Q: What does r2SCAN+rVV10 give for 88.5TiO$_2$·4.2Bi$_2$O$_3$·7.3SiO$_2$ glass (remark: a learned potential made the glass; this method failed its lab check; its conductivities tend to be low)?
A: The thermal conductivity at 100 K from Allen-Feldman theory is 0.467 W/(m K), the thermal conductivity at 150 K from Allen-Feldman theory is 0.691 W/(m K), the thermal conductivity at 200 K from Allen-Feldman theory is 0.857 W/(m K), the thermal conductivity at 250 K from Allen-Feldman theory is 0.976 W/(m K), the thermal conductivity at 400 K from Allen-Feldman theory is 1.17 W/(m K) and the thermal conductivity at 500 K from Allen-Feldman theory is 1.24 W/(m K).

Q: What does HSE06 give for Na3La2NpS6 (C2/m)?
A: The computed direct gap E$_g$^dir is 2.17 eV.

Q: What does r2SCAN+rVV10 with HSE06 band edges give for the tetragonal Ca$_2$ZnN$_2$(110)/monoclinic bismuth vanadate (110) heterointerface?
A: The VBO (Ca$_2$ZnN$_2$ − BiVO$_4$) is 1.98 eV.

Q: What does HSE06 give for CaMn$_2$SnO$_6$ (calcium manganese tin oxide) (R3, rhombohedral)?
A: The size of the largest magnetic moment inside any manganese atomic sphere is 4.11 Bohr magnetons.

Q: What does r2SCAN+U give for Sr$_2$LaCoMnO$_7$ (Cm, monoclinic)?
A: The average second-order on-site IFC of Sr atoms is 122 N/m, the average second-order on-site IFC of La atoms is 172 N/m, the average second-order on-site IFC of Co atoms is 347 N/m, the average second-order on-site IFC of Mn atoms is 325 N/m and the average second-order on-site IFC of O atoms is 128 N/m.

Q: What does r2SCAN+U give for KTlUCl$_6$ (potassium thallium uranium chloride) (P-31c, trigonal)?
A: The computed energy gap is 1.83 eV.

Q: What does r2SCAN give for Zr2Ta2GaB6 (P-6m2)?
A: The average volume per atom is 11.2 Å3/atom.

Task: estimate the HSE06 result for Cs$_2$Cu$_2$GeSe$_4$ (Ibam, orthorhombic).
Answer: net magnetic moment μ 0.00 μB/atom

Task: estimate the r2SCAN+rVV10 result for Cs2TlTa6Cl18 (R-3).
Answer: tantalum 5d band centre (filled states only, valence band top at zero) -3.26 eV, number of electrons in occupied 3p states per Cl atom 5.4 and chlorine 3p band centre (filled states only, valence band top at zero) -4.46 eV

Task: estimate the r2SCAN result for the Ti-Mn-Pd compound TiMnPd$_{14}$ (P4/mmm, tetragonal).
Answer: heat of formation -0.28 eV/atom

Q: What does PET-MAD-S 1.6 (machine-learned potential) give for TaPdGeSi (Pmn21)?
A: The heat of formation is -0.22 eV/atom.

Task: estimate the r2SCAN+U result for RaEuFe$_2$O$_5$ (radium europium iron oxide) (I4/mmm, tetragonal).
Answer: heat of formation -2.40 eV/atom

Q: What does r2SCAN+rVV10 give for Fe(H2PO2)3 (R-3)?
A: The number of electrons in occupied 2p states per O atom is 5.1 and the oxygen 2p band centre (filled states only, valence band top at zero) is -2.90 eV.

Task: estimate the revPBE0 result for LiGaSi (F-43m).
Answer: computed largest energy gap near the Fermi level 1.222 eV and computed energy separation between the highest filled and lowest empty states 1.222 eV

Q: What does r2SCAN+rVV10 shifted to the HSE06 gap give for C$_{22}$H$_{42}$N$_4$NiO$_6$ (P-1, triclinic)?
A: The static index of refraction (electronic only) is 1.60, the electronic dielectric constant is 2.56, the RI at 589 nm is 1.61, the long-wavelength birefringence is 0.051, the birefringence at 589 nm is 0.054 and the ν$_d$ is 69.

Task: estimate the EV93 result for the (110) surface of Ta8Rh (I4/mmm) (13.6 Å film).
Answer: density of states N(E) averaged over approximately E$_F$ ± 0.2 eV 0.966 states/eV per atom

Q: What does r2SCAN give for Cr$_2$S$_3$ (chromium sulfide) (P-3, trigonal)?
A: The electron eff. mass (ab plane) is 1.3 m_0 and the electron m* (∥ c) is 0.45 m_0.

In experiments on unstrained YC2 (I4/mmm), the band gap is 0 eV (a metal, no gap).
Task: estimate the HSE06 result for tetragonal YC$_2$ (I4/mmm, tetragonal) (uniaxial strain ε = -1% along [110]).
Answer: computed energy gap 0.00 eV

Task: estimate the PBEsol result for CrFe$_2$ScN (chromium iron scandium nitride) (P4/mmm, tetragonal) (constrained to the MoFe$_2$ScN lattice).
Answer: net magnetic moment μ 0.29 μB/atom

Q: What does BEEF-vdW give for ReOF4 (C2/c)?
A: The net magnetic moment μ is 0.17 μB/atom.

Q: What does r2SCAN+rVV10 give for the La-Co-Sn-Bi compound LaCoSn$_2$Bi (P4/mmm, tetragonal)?
A: The average volume per atom is 25.1 Å3/atom.

Task: estimate the r2SCAN result for the Rh-Ir-Zn compound Rh$_5$Ir$_6$Zn (Immm, orthorhombic).
Answer: volume-normalized absorption cross section of a small nanosphere in water (400–700 nm) 7.1 μm²/μm³ and volume-normalized absorption cross section of a small nanosphere in water (700–1350 nm) 1.5 μm²/μm³

Q: What does r2SCAN+rVV10 and r2SCAN give for InGaS3 (Cmc21)?
A: The electron Fröhlich parameter α$_e$ is 0.660, the E$_b$ (electron polaron) is 25 meV, the polaron-renormalized electron effective mass is 0.27 m_0, the Fröhlich polaron coupling constant for holes is 1.44, the E$_{bind}$ of the hole polaron is 55 meV and the hole-polaron mass m$_{pol}$ is 1.2 m_0.

Measurements on Ba3P3O10Cl (Pca21) find a = 14.277, b = 5.597, c = 14.159 Å (293 K, diffraction, on the paper's own axes).
Q: What does PBE0 give for Ba$_3$P$_3$O$_{10}$Cl (Pca2$_1$, orthorhombic)?
A: The cell length a is 14.332 Å, the lattice parameter b is 5.622 Å and the c lattice constant is 14.241 Å.

Task: estimate the GW (G0W0 from PBE) result for Hf$_2$SnSiO$_8$ (Imm2, orthorhombic).
Answer: computed energy gap 4.26 eV

Q: What does r2SCAN+rVV10 give for KIrHCl$_6$ (P1, triclinic)?
A: The splitting between the top valence band and the next same-spin band is 0.01 eV.

Task: estimate the r2SCAN result for Ti3NiRh2 (P4/mmm).
Answer: heat of formation -0.64 eV/atom

Task: estimate the HSE06 result for SrCa3O4 (Pm-3m).
Answer: incompressibility 114 GPa

Q: What does r2SCAN give for the La$_6$PAs$_5$(010) surface (C2/m, monoclinic) (film thickness 19.4 Å)?
A: The computed energy gap is 0.00 eV.

Q: What does r2SCAN give for Cs$_3$Pt$_2$O$_4$ (cesium platinum oxide) (Cmcm, orthorhombic)?
A: The average volume per atom is 22.0 Å3/atom.

Task: estimate the AFQMC on cohesion (with the RPA's size correction) result for CuZn$_2$GaTe$_4$ (copper zinc gallium telluride) (I-42m, tetragonal).
Answer: E$_{coh}$ (AFQMC) 2.831 eV/atom and correlation fraction of the cohesive energy (E$_{coh}$^corr/E$_{coh}$) 49 %

Task: estimate the HISS result for the Ni-Au-Sn compound Ni$_3$AuSn$_2$ (P6/mmm, hexagonal).
Answer: computed energy gap 0.00 eV